DFT results

According to GGA-PBEsol, CoUP2 (space group I4/mmm) has a volume of 15.0 A^3/atom.
According to GGA-PBEsol, Ni3CoH8 (space group Pm-3m) has a volume of 5.3 A^3/atom.
According to r²SCAN, Zr6C2O (space group Pnnm) has a volume of 16.7 A^3/atom.
At the r²SCAN level, cubic caesium perchlorate shows a volume of 20.5 A^3/atom. In the lab, CsClO4 (F-43m) shows a volume of 21.01 Å³/atom (diffraction).